Simulation summary

| Formula | Symmetry | Case | Theory | Remark | Result | experimental value |
|---|---|---|---|---|---|---|
| Pt6CuLiO8 | Pmm2, no. 25 | no spin | r2SCAN | - | ρ_calc 12.38 g/cm^3; cohesion energy 4.56 eV/atom; electronic DOS g(EF) 0.232 per eV per atom | - |
| FeLiRb2O4 | Cmc2_1, no. 36 | - | PBE0 | - | maximum local moment m_max 2.23 μ_B; net magnetization 0.26 T; E(lowest non-FM order) − E(FM) 0.0 meV per magnetic atom | - |
| ZnBaPF | P4/nmm, no. 129 | temperature: 300 | self-consistent phonons (a learned potential corrected by r²SCAN, on DFT's structure as the potential relaxed it when warm) | - | SCPH lowest static phonon frequency of the superlattice at 300 K with an interatomic potential corrected to the r2SCAN level 43 cm-1; static frequency of the softest cell-doubling mode at 300 K (SCPH, r2SCAN-corrected potential) 43 cm-1; lowest static optical phonon frequency at Γ (SCPH, r²SCAN-corrected potential, 300 K) 70 cm-1; static frequency of the lowest zone-center optical phonon, if polar, at 300 K (SCPH, r2SCAN-corrected potential) 70 cm-1; anharmonicity measure σ at 300 K from SCPH with an r2SCAN-corrected potential 0.26; volume at 300 K from SCPH with an r2SCAN-corrected machine-learned potential 20.66 A^3/atom | volume = 20.42 Å³/atom (293 K, diffraction) |
| InCa3H | Pm-3m, no. 221 | - | r2SCAN | - | formation energy from the elements -0.44 eV/atom | - |
| Ti2CoCu | P4/mmm | - | r2SCAN | - | ρ_calc 6.52 g/cm^3; E_compound − E_competing phases 51 meV per atom; cohesion energy 4.72 eV/atom; electronic DOS g(EF) 0.51 per eV per atom | - |
| 3C-SiC | F-43m | at 15 GPa | AM05 | without LO-TO splitting | highest optical phonon frequency at Γ 844 cm-1 | SiC (3C (zinc blende), F-43m) at ambient pressure: highest zone-centre phonon = 797.5 cm⁻¹ (292 K, FTIR reflectance) |
| NdKGeS4 | P2_1, no. 4 | - | r²SCAN, at 0 K, by one route | - | spontaneous polarization 9.3 μC cm⁻² | - |
| Nb4C2SCl2 | R3m, no. 160 | wavelength: 1240, thickness: 10 | r²SCAN+rVV10 | - | smallest principal plasma frequency ħω_p 0.50 eV; width of the transparency window above the lowest plasmon 0.00 eV; R(1240 nm) 66 %; −ε′/ε″ (1240 nm) 0.31; lightness L* 81; CIE a* -10 | - |
| RbAuPo | P63/mmc | - | LDA | - | ρ_calc 8.14 g/cm^3; electronic DOS g(EF) 0.06 per eV per atom | - |
| WMnSr2O6 | R-3, no. 148 | - | r2SCAN | - | volume per atom 12.9 A^3/atom | WMnSr2O6 (P21/c): volume = 12.92 Å³/atom (diffraction) |
| TiAlGdCaO6 | Pc, no. 7 | - | r²SCAN+U | - | formation energy from the elements -3.56 eV/atom | - |
| InS | C2/m, no. 12 | - | GW (G0W0@PBE) | - | theoretical direct band gap 1.956 eV | InS (β, orthorhombic): smallest direct gap = 2.58 eV |
| sulvanite NbCu3Se4 | P-43m, no. 215 | - | r²SCAN, on the structure from r²SCAN | - | optical relative permittivity at the r²SCAN level 6.95 | - |
| In3AsTe2Br2 | P3m1, no. 156 | - | r²SCAN+rVV10 | - | formation energy from the elements -0.58 eV/atom | - |
| LaSCl | P2_1/c, no. 14 | - | r2SCAN | - | ρ_calc 3.94 g/cm^3; E_compound − E_competing phases -8 meV per atom; cohesion energy 5.38 eV/atom | LaSCl (orthorhombic, α-CeSI type, Pbca): density = 4.16 g/cm³ (X-ray density, X-ray powder diffraction) |
| Pt4RuTaSi | P4/mmm, no. 123 | - | r2SCAN | - | formation energy from the elements -0.73 eV/atom | - |
| MgAgF5 | C2/c, no. 15 | - | r²SCAN with independent particles and HSE06's gap, where absorption reaches 1 per μm | - | photon energy at which the absorption coefficient reaches 1 μm⁻¹ 3.36 eV | - |
| IrCs3O5 | P4/mbm, no. 127 | - | r2SCAN | - | maximum local moment m_max 0.99 μ_B; net magnetization 0.11 T | - |
| Pd3Ge | Pbam, no. 55 | wavelength: 800, thickness: 10 | r2SCAN | - | smallest principal plasma frequency ħω_p 2.60 eV; intermediate-to-maximum principal plasma frequency ratio 0.89; lightness L* 80; CIE a* 1; b* component in CIE L*a*b* color space 5; C*ab 5 | - |
| Ag3Li3Sb2S6 | P1, no. 1 | - | r²SCAN+rVV10 | - | ρ_calc 4.48 g/cm^3; E_compound − E_competing phases 28 meV per atom; cohesion energy 3.37 eV/atom | - |
| Ca3PCl3 | Pm-3m | - | PBE0 | - | theoretical band gap 3.43 eV | - |
| cristobalite-like BPO4 | - | +0.5% biaxial strain in the (110) plane | PBEsol+D3 | - | volume per atom 10.0 A^3/atom | unstrained BPO4 (I-4): volume = 10.38 Å³/atom (diffraction) |
| ordered Sr0.5Ca0.5N | C2/m, no. 12 | - | r2SCAN | - | formation energy from the elements -0.78 eV/atom | - |
| SrAs2O6 | P-31m, no. 162 | - | r²SCAN+rVV10 | - | magnetic moment 0.00 μB per atom | - |
| HfTi2CN2 | P3m1, no. 156 | - | PET-OMat-S (machine-learned potential) | - | softest optical mode frequency at q = 0 (negative if unstable) 131.8 cm-1 | - |
| NiAs-type BiNi | - | double counting: fixed, kelvin: 600 | PBEsol+DMFT at 600 K with a fixed double counting | - | magnetic-ion contribution to the states at the poorer edge of the DMFT gap (0 if there is no gap or a wide band sets it) 0.0 % | - |
| KLiTe | P4/nmm | - | PBE0@PBE | - | theoretical band gap 4.03 eV | - |
| BiTiZr | I4/mmm, no. 139 | - | r2SCAN | - | volume per atom 21.8 A^3/atom | - |
| ordered Mg0.2Zn0.8Ag | C222_1, no. 20 | - | r2SCAN | - | formation energy from the elements -0.09 eV/atom | - |
| zinc-blende BeSe | F-43m | at 10 GPa | HSE06 | - | theoretical direct band gap 5.993 eV | BeSe (zincblende, F-43m) at ambient pressure: smallest direct gap = 5.5 eV (direct gap at zone centre) |
| FeRb3Cl5 | I422, no. 97 | - | r²SCAN+U+rVV10 | - | max. AM spin splitting 0.03 eV; average altermagnetic spin splitting 0.002 eV; stabilization energy of the best altermagnetic state over the best non-altermagnetic state 0.0 meV per magnetic atom | - |
| zinc-blende GaAs | F-43m, no. 216 | - | r2SCAN | - | theoretical band gap 0.96 eV | band gap = 1.4 eV (300 K) |